First-principles data

- zinc blende HgS, +3% biaxial strain parallel to (001): r2SCAN cell volume per atom 26 Å³ per atom; vs experiment: unstrained HgS (F-43m): volume = 25.05 Å³/atom (diffraction)
- PuSeI (Pmmn): r2SCAN+rVV10 cell volume per atom 37 Å³ per atom
- InYF4 (C2/c): PBEsol cell volume per atom 19 Å³ per atom
- Hg3S2Te (Cc), Cc order: PET-OMat-S (machine-learned potential) cell volume per atom 30 Å³ per atom
- Sr8AgSn2 (C2/m): r2SCAN cell volume per atom 40 Å³ per atom
- Sb2S2Se (Immm): MACE-MPA-0 (machine-learned potential) cell volume per atom 28 Å³ per atom
- PrCo12B6 (R-3m): r2SCAN cell volume per atom 10 Å³ per atom
- CoN (F-43m), at 3 gigapascals: rSCAN cell volume per atom 9 Å³ per atom
- Sr2ON2 (I41/amd): HSE06 cell volume per atom 16 Å³ per atom
- AlMoTaTi (Pmmm): r2SCAN cell volume per atom 16 Å³ per atom
- W3Y2O12 (C2/c): r2SCAN0 cell volume per atom 16 Å³ per atom
- Be2PoTe (Pna21): HSE06+D3 cell volume per atom 22 Å³ per atom